Within DFT-r2SCAN, BaSr2V2O8 (space group R-3m) (remark: has imaginary modes; without LO-TO splitting) is found to have a maximum zone-center phonon frequency (no LO-TO splitting) of 877 cm-1.

Within DFT-r2SCAN, IO₆PtRb (space group P312) (+1.6% biaxial strain in the (11-20) plane) is found to have a lowest zone-centre optic mode frequency (negative when imaginary) of 61.24 cm-1, a mean clamped-ion dielectric constant of 3.676 and a static refractive index n(0) averaged over directions of 1.917.

AuFrH₂ (space group R3̄m) was studied in r2SCAN+rVV10, where its main component Vzz of the EFG tensor at Fr equals 10.3 ×10²¹ V/m², its asymmetry parameter of the electric field gradient at Fr equals 0.00, its main component Vzz of the EFG tensor at H equals 1.24 ×10²¹ V/m², its asymmetry parameter of the electric field gradient at H equals 0.00, its size of the H NMR quadrupolar coupling CQ equals 0.086 MHz and its highest zero-field quadrupole resonance frequency of the H nuclei equals 0.064 MHz.

delafossite copper(I) chromite was studied in PBE+D3, where its modulus of elasticity in shear (isotropic) equals 51.2 GPa, its Young's modulus (isotropic average) equals 138 GPa, its isotropic Poisson ratio ν equals 0.351, its C11 equals 193 GPa, its C12 equals 75.0 GPa and its C13 equals 144 GPa. In the lab, it shows a C11 of 242 GPa (experimental value quoted from Aktas et al.).

CrO₁₅Re₂Ta₂(001) surface (space group P1̄) was studied in HSE06, as a correction to r2SCAN+rVV10 (remark: the crystal distorts in a learned potential), where its surface IP_HSE06 equals 9.76 eV and its surface HSE06 electron affinity equals 7.36 eV.

Within r2SCAN shifted to the HSE06 gap, F₃Ga₂O₉P₃ (space group P6₃/m) is found to have a refractive index perpendicular to the c axis at 589 nm of 1.55 and an index of refraction along c at a wavelength of 589 nm of 1.58.

Cs2NaTbF6 (space group Fm-3m) was studied in DFT-r2SCAN (remark: 4f levels left out), where its calculated minimum direct energy gap equals 8.02 eV.

Within DFT-HSE06, A-site-ordered perovskite CaCu₃Mn₄O₁₂(110) surface (terminated by 2 O, with O beneath, from the bulk band edges) is found to have an E_vac − E_VBM of 7.3 eV.

Mg₅Zn (space group Amm2) (+1% biaxial strain in the (100) plane) was studied in DFT-PBEsol, where its mean atomic volume equals 21 Å³/atom.

Within r2SCAN+rVV10, amorphous Si₀.₇Al₀.₁₃Zr₀.₀₉Y₀.₀₈OxNy (N/(N+O) = 0.38) (remark: a learned potential made the glass; this method failed its lab check; its conductivities tend to be low) is found to have a κ at 300 K in the Allen-Feldman model of 0.996 W/(m K) and a thermal diffusivity α at 300 K of 0.479 mm²/s.

Within DFT-r2SCAN, Ga₃PV₁₂ (space group Pmmm) is found to have an unscreened plasma frequency of 1.94 eV, a √⟨v_F²⟩ of 1.34 ×10⁵ m/s, a ρλ of 19.6 ×10⁻¹⁶ Ω m², a minimum unscreened plasma frequency of 1.76 eV, a Drude plasma energy (maximum over directions) of 2.24 eV and a product of resistivity and electron mean free path along the most favourable axis of 15.6 ×10⁻¹⁶ Ω m².

NASICON NZP was studied in DFT-r2SCAN, where its main component Vzz of the EFG tensor at Na equals -0.72 ×10²¹ V/m², its asymmetry parameter of the electric field gradient at Na equals 0.00, its size of the Na NMR quadrupolar coupling CQ equals 1.81 MHz, its highest zero-field quadrupole resonance frequency of the Na nuclei equals 0.905 MHz, its main component Vzz of the EFG tensor at Zr equals -1.26 ×10²¹ V/m² and its asymmetry parameter of the electric field gradient at Zr equals 0.00.

Within r2SCAN+U, O₉P₂SrV₂ (space group Pnma) (remark: without LO-TO splitting) is found to have a maximum zone-center phonon frequency (no LO-TO splitting) of 1214 cm-1.

C6H8O5 (space group P2/c) was studied in r2SCAN+rVV10, where its average Bader volume per C atom equals 8.7 Å^3, its average Bader volume per H atom equals 2.7 Å^3 and its average Bader volume per O atom equals 15.6 Å^3.

Within DFT-r2SCAN, FeTa₈ (space group I4/mmm) is found to have a magnetic moment per atom of 0.0 μB/atom.

Within r2SCAN+U, a disordered solid solution of Bi₂Fe₂.₅Al₁.₅O₉ (space group Pbam) is found to have an average magnitude of the local Fe spin moment (atomic spheres) of 3.80 μ_B and an average magnitude of the local O spin moment (atomic spheres) of 0.06 μ_B.

Within DFT-r2SCAN, ruthenium-99 Mössbauer spectra of MgRu₄Zr₅ (space group P4/mmm) is found to have an average Mössbauer isomer shift (IS) referenced to ruthenium metal of -0.03 mm/s.

Within DFT-HSE06, ScCu2 (space group Imma) is found to have an electronic DOS in a window of about ±0.4 eV centered on the Fermi energy of 0.532 states/eV per atom.

Within DFT-r2SCAN, Au₂GdSi₂ (space group I4/mmm) is found to have a Re(ε) at 633 nm of 4.5 and an absorptive part ε2 of the complex permittivity for 633 nm light of 19.

Within r2SCAN+U, ZnNiGe2O6 (space group P21/c) is found to have a size of the Ni NMR quadrupolar coupling CQ of 5.56 MHz and a highest zero-field quadrupole resonance frequency of the Ni nuclei of 2.83 MHz.

Within DFT-HSE06, CoRu₅Ta₂ (space group I4/mmm) (at 1.5 GPa) is found to have a calculated band gap Eg of 0.0 eV.

Within DFT-r2SCAN, Au₂BaInSn(112) surface (space group P4/nmm) (AuIn-terminated, with Ba₂Au₂Sn₂ beneath) is found to have an E_surf of 0.6 J/m^2.

CNZr₂ (space group R3̄m) was studied in DFT-r2SCAN, where its mean atomic volume equals 13 Å³/atom.

Li2SiSe3 (space group Cc) (temperature: 300, mass of: Li, mass: 63.5) was studied in Boltzmann equation in r2SCAN+rVV10, with Li's mass set to 63.5, where its directionally averaged κL at 300 K from the r2SCAN phonon BTE with one element's mass altered equals 1.73 W/(m K), its lattice thermal conductivity along the most conductive direction at 300 K (BTE, r2SCAN, atomic mass of one element changed) equals 2.05 W/(m K), its r2SCAN BTE phonon thermal conductivity κph in the direction of poorest heat conduction at 300 K, with one element assigned a different mass equals 1.46 W/(m K), its lattice thermal conductivity anisotropy κ_max/κ_min at 300 K with one element's mass changed (BTE, r2SCAN) equals 1.40, its isotopically pure average lattice thermal conductivity at 300 K (r2SCAN, BTE, one element's mass changed) equals 1.77 W/(m K) and its mean relative phonon linewidth at 300 K (BTE, r2SCAN, one element's mass changed) equals 2.60 %.